{"formula": "Sr3Co2O6 (strontium cobalt oxide)", "sg": "Ccce", "xc": "r²SCAN+U", "calculated VBM–CBM gap [eV]": 1.60}
{"formula": "Ti2HSe", "sg": "P4/nmm", "xc": "r²SCAN+rVV10", "G-modulus [GPa]": 50, "Young's modulus of elasticity [GPa]": 121}
{"formula": "cesium selenite", "sg": "P-3m1", "xc": "r2SCAN", "11 component of the elastic stiffness tensor in Voigt notation [GPa]": 38.9, "12 component of the elastic stiffness tensor in Voigt notation [GPa]": 19.1, "13 component of the elastic stiffness tensor in Voigt notation [GPa]": 14.9, "33 component of the elastic stiffness tensor in Voigt notation [GPa]": 29.4, "44 component of the elastic stiffness tensor in Voigt notation [GPa]": 5.0, "14 component of the elastic stiffness tensor in Voigt notation [GPa]": 0.5}
{"formula": "SrSn4Te6 (strontium tin telluride)", "sg": "P1", "xc": "r²SCAN+rVV10 shifted to the HSE06 gap", "calculated blueshift of the absorption onset from the bandgap [eV]": 0.37, "direct-transition absorption onset at α = 10 × 10⁴ cm⁻¹ [eV]": 0.84, "α_direct at λ = 589 nm [per μm]": 36, "limiting efficiency of a 0.5-micrometre-thick solar cell based on the direct absorption spectrum [%]": 8.5}
{"formula": "CdBe2Se3 (cadmium beryllium selenide)", "sg": "Fdd2", "case": "beryllium vacancy, Wyck. 8a, frac. coords. 0 0 0.5", "xc": "r²SCAN with HSE06 band edges", "remark": "further charges may be stable", "emission FWHM at room temperature for electron capture in charge state -1 [eV]": 0.39}
{"formula": "Au on AlAs(001)", "xc": "r²SCAN with HSE06 band edges", "remark": "this method failed a lab check: a barrier's change between two contacts on one III–V crystal; this method failed a lab check: a barrier's change between two nitrides or other such compounds on Si or Ge", "Schottky barrier Φn [eV]": 1.13, "Schottky barrier Φp [eV]": 0.87, "expt.": "Au on AlAs: Schottky barrier for electrons = 1.2 eV (300 K, n-type), Schottky barrier for holes = 0.96 eV (p-type)"}
{"formula": "tetragonal Pb2CsCl5", "sg": "I4/mcm", "xc": "r²SCAN+rVV10", "bulk modulus B [GPa]": 21, "expt.": "bulk modulus = 13.1 GPa (tetragonal layered, single crystal, 300 K, high-pressure single-crystal X-ray diffraction)"}
{"formula": "Ti2TaZn3 intermetallic", "sg": "P4/mmm", "xc": "r2SCAN", "mean atoms-in-molecules (AIM) basin volume for Ti [Å³]": 12.2, "mean atoms-in-molecules (AIM) basin volume for Ta [Å³]": 16.6, "mean atoms-in-molecules (AIM) basin volume for Zn [Å³]": 17.3}
{"formula": "LaYb2N3 (lanthanum ytterbium nitride)", "sg": "R-3m", "xc": "r2SCAN", "theoretical density [g cm⁻³]": 9.79, "energy relative to competing phases [meV/atom]": 46, "cohesive energy (E_coh) [eV atom⁻¹]": 5.23, "density of states at the Fermi level [per eV per atom]": 0.27}
{"formula": "Zr2Ta3CN4", "sg": "P3m1", "xc": "PET-OMat-S (machine-learned potential)", "elastic constant C44 [GPa]": 117.5, "VRH Poisson's ratio": 0.254, "longitudinal sound speed in the polycrystalline material [km s⁻¹]": 6.437, "polycrystalline transverse sound velocity [km s⁻¹]": 3.695, "Debye temperature derived from elastic moduli [K]": 539.5}
{"formula": "carbon dioxide", "sg": "Pnma", "case": "external pressure of 2 GPa", "xc": "r²SCAN+D3(BJ)", "maximum first-shell bond length around oxygen [Å]": 1.159, "volumetric strain [%]": -12.81}
{"formula": "AcZnAl3", "sg": "I4mm", "xc": "r2SCAN", "principal EFG component Vzz at the Ac site [×10²¹ V/m²]": 9.94, "EFG asymmetry (Ac)": 0.00}
{"formula": "V5MoRu2 intermetallic", "sg": "I4/mmm", "xc": "r2SCAN", "principal EFG component Vzz at the Mo site [×10²¹ V/m²]": -5.28, "EFG asymmetry (Mo)": 0.00, "magnitude of the Mo quadrupole coupling constant [MHz]": 2.81, "highest ν_NQR(Mo) [MHz]": 0.843, "principal EFG component Vzz at the Ru site [×10²¹ V/m²]": 6.08, "EFG asymmetry (Ru)": 0.02}
{"formula": "ScKSSe", "sg": "R3m", "xc": "r2SCAN", "formation energy per atom [eV atom⁻¹]": -1.96}
{"formula": "CoSbF5", "sg": "C2/c", "xc": "r²SCAN+U", "calculated Eg (direct) [eV]": 3.81, "bandgap calculated with spin–orbit coupling (SOC) [eV]": 3.75}
{"formula": "hexagonal chromium disilicide", "case": "biaxial ε∥ = +1.5%, (0001) plane", "xc": "HSE06", "strain along the (0001) plane normal [%]": -0.715}
{"formula": "Nb3TiC2N2", "sg": "Pmm2", "case": "on the lattice of Nb3VC2N2", "xc": "PBEsol", "average DOS within approximately ±0.2 eV of the Fermi level [states/eV per atom]": 0.349}
{"formula": "magnesium tetraphosphide", "sg": "P2_1/c", "case": "external pressure of 2.5 GPa", "xc": "r2SCAN", "remark": "without LO-TO splitting", "highest phonon wavenumber at q = 0 (without LO–TO splitting) [cm-1]": 501}
{"formula": "Na3Sc2PuSe6 (sodium scandium plutonium selenide)", "sg": "C2/m", "xc": "r2SCAN", "formation energy per atom [eV atom⁻¹]": -1.82}
{"formula": "NaAlS2 (sodium aluminum sulfide)", "sg": "I-42d", "xc": "r2SCAN", "lowest zone-center optical phonon frequency (negative if imaginary) [cm-1]": 100.5, "one-third of the trace of the high-frequency dielectric tensor": 3.755, "directionally averaged long-wavelength refractive index": 1.938, "optical birefringence (extraordinary minus ordinary)": 0.004}
{"formula": "In4SnPb3 intermetallic", "sg": "C222", "xc": "PBEsol", "volume per atom [Å³/atom]": 27.6}
{"formula": "RbZnAuTe2 (rubidium zinc gold telluride)", "sg": "Cmme", "case": "biaxial ε∥ = +1.2%, (010) plane", "xc": "PBEsol", "E(ε) − E(0) [meV/atom]": 0.822, "average in-plane stress (tensile positive) [GPa]": 0.367}
{"formula": "RbCO2N4", "sg": "C2/c", "xc": "r2SCAN", "mean atoms-in-molecules (AIM) basin volume for Rb [Å³]": 27.2, "mean atoms-in-molecules (AIM) basin volume for C [Å³]": 5.2, "mean atoms-in-molecules (AIM) basin volume for O [Å³]": 15.7, "mean atoms-in-molecules (AIM) basin volume for N [Å³]": 12.1}
{"formula": "SeO3", "sg": "Ama2", "xc": "LMBJ", "electron effective mass [m_e]": 0.94}
{"formula": "Sc2P3N7", "sg": "P-42_1m", "xc": "r2SCAN", "maximum Pockels coefficient r_max [pm/V]": 0.26, "maximum n³r [pm/V]": 3.27, "maximum n³r/ε with ε along the applied field [pm/V]": 0.25}
{"formula": "Mg2NbPt3Sb3", "sg": "Cc", "xc": "r²SCAN shifted to the HSE06 gap", "refractive index at 589 nm for light polarized at 9° to a": 4.32, "refractive index at 589 nm for light polarized nearly perpendicular to the ab plane": 4.58, "refractive index along the b axis at 589 nm": 4.67}
{"formula": "FeRhIr3B3 (iron rhodium iridium boride)", "sg": "Pmmm", "xc": "r2SCAN", "magnitude of the spin contribution to the iron magnetic moment in the presence of SOC [Bohr magnetons]": 3.34, "magnitude of the spin contribution to the rhodium magnetic moment in the presence of SOC [Bohr magnetons]": 0.30}
{"formula": "Mn3CoSi4 (manganese cobalt silicide)", "sg": "R3", "xc": "r2SCAN", "G-modulus [GPa]": 106, "Young's modulus of elasticity [GPa]": 268}
{"formula": "MgScRhPd intermetallic", "sg": "F-43m", "case": "(110) facet, slab thickness = 11.2 Å", "xc": "BLYP", "calculated VBM–CBM gap [eV]": 0.00}
{"formula": "film of Al0.8Sc0.2O1.5 on GaN", "xc": "dielectric-dependent PBE0", "remark": "a learned potential made the glass", "calculated Eg of the dielectric [eV]": 6.982}
{"formula": "body-centered tetragonal In(110) on a hexagonal Cr2AlC(0001) substrate, lattice match 2", "xc": "r²SCAN+rVV10", "W_sep [J/m2]": 2.99, "minimum interfacial distance [Å]": 2.71, "junction contact potential [eV]": -0.562}
{"formula": "SrNiO2 (strontium nickel oxide)", "sg": "Pmmn", "xc": "r²SCAN+U", "theoretical density [g cm⁻³]": 5.63}